At the r2SCAN level, Tl2WO6 (P212121) shows a depth of the self-trapped electron's level of 0.85 eV and an electron self-trapping energy of 0.13 eV.

According to EV93, InPd₆Mn (Cmcm) has a density of states within about 0.4 eV of the Fermi level of 0.739 states/eV per atom, a spin polarisation near the Fermi level of 2.80 % and a largest spin moment on one atom of 4.028 μB.

According to r2SCAN, the Ir₈Ca₄As₇(101̄) surface (P2₁/m) (top layer a half-occupied layer of As, then As, Ir, Ca, Ir, Ir, 2 As, Ir, Ir, Ca, Ir, As, 2 As and Ca) has a work function of 4.38 eV.

At the r2SCAN level, In₂Y₅Si₂ (Cmce) shows a mean interband ε2 from 800 to 2500 nm of 28.

According to r2SCAN+rVV10, CoNiSe₄ (C2/m) has an interband ε2 (3 eV) of 11 and an interband ε2 (5 eV) of 5.9.

At the r2SCAN+rVV10 level, In₁₈Se₁₂Te₇₀ glass (remark: a learned potential made the glass) shows a density of 5.727 g/cm³, a Young's modulus of 21.093 GPa, a mean coordination of 2.893, a mean bond length of 2.825 Å and a formation energy of -0.122 eV/atom.

According to r2SCAN, Sb₄PSe₇ (P3̄m1) has a width of the hyperbolic range of photon energy of 0.00 eV, a chroma C* of 3, a lightness L* of 86, a redness a* of -2, a yellowness b* of 1 and a least plasma energy over polarisations of 1.43 eV.

According to r2SCAN, ordered YIn₀.₅Al₀.₅ (Amm2) has an absorption of a small sphere in water (400 to 700 nm) of 22 μm²/μm³ and an absorption of a small sphere in water (700 to 1350 nm) of 7.3 μm²/μm³.

At the r2SCAN+rVV10 level, AlTe (R3m) shows a hole mass (in the ab plane) of 1.4 m_e and a hole mass (along c) of 0.17 m_e.

According to HSE06, Ag₆BrCl₅ (P3m1) has a theoretical band gap of 2.44 eV.

According to r2SCAN, the lonsdaleite silicon(112̄0) surface has a surface energy of 1.45 J/m2. Experiment gives Si (Fd-3m) a surface energy of 1.24 J/m².

At the linear response in r2SCAN level, AuIrBa₆ (R3) shows an electron-phonon coupling λ in r2SCAN of 0.12.

At the r2SCAN level, PbFCl-type neodymium oxychloride (remark: without LO-TO splitting) shows a top optical phonon of 486 cm-1.

According to diffusion Monte Carlo on cohesion (with LDA's fixed nodes, against r2SCAN+rVV10), Sr2CaAsN (Imma) has a correction by diffusion Monte Carlo to the cohesive energy of -0.34 eV per atom.

At the r2SCAN+rVV10 level, a self-trapped hole (STH) in tetradymite Bi₂Te₂S (remark: no self-trapped carrier was found) shows a trapping energy of 0.00 eV.

At the r2SCAN level, GaRbH₂ (Pnma) shows an electron Frohlich coupling of 1.29, an electron polaron binding of 52 meV, a hole Frohlich coupling of 1.72, a hole polaron binding of 69 meV, a hole polaron mass of 0.46 m_e and a mean longitudinal polar phonon of 40 meV.

At the HSE06 level, In₂Ir₂B (Immm) (at 1.5 GPa) shows a lowest optical phonon at the zone centre (negative if imaginary) of 82.91 cm⁻¹.

At the r2SCAN+rVV10 level, InTlBr₄ (P2/c) shows an energy above hull of 25 meV/atom, a cohesive energy of 2.80 eV/atom, a density of 5.04 g/cm³ and a formation energy with spin-orbit coupling of -0.944 eV/atom.

At the HSE06 level, icosahedral boron arsenide (B₆As) shows a theoretical least direct gap of 3.55 eV. When B6As (R-3m) is measured, the smallest direct gap is 3.46 eV (film, room-temperature spectroscopic ellipsometry).

According to WC, ThLiNS (R3̄m) has a theoretical band gap of 1.69 eV.

According to r2SCAN+U, SrCoF5 (C2/c) has an electron density of states mass of 30 m_e, an effective density of conduction states at 300 K of 4.1e+21 per cm³, a distance to the next conduction band of its spin of 0.08 eV, a hole mass of 6.4 m_e, a hole density of states mass of 16 m_e and an effective density of valence states at 300 K of 1.5e+21 per cm³.

At the r2SCAN level, a neutral tellurium vacancy (VTe) in AlGeTe (R3̄m) shows a change of the net moment by a vacancy of 0.00 μB.

At the r2SCAN level, GaAuTi (P6₃/mmc) shows a plasma frequency of 3.00 eV, a rms Fermi velocity of 3.21 ×10⁵ m/s, a resistivity times mean free path of 19.6 ×10⁻¹⁶ Ω m², a lowest plasma frequency of 2.49 eV, a highest plasma frequency of 3.82 eV and a resistivity times mean free path along best axis of 13.0 ×10⁻¹⁶ Ω m².

According to r2SCAN+rVV10, RhGeTe₄ (C2/m) has a bulk modulus of 56 GPa.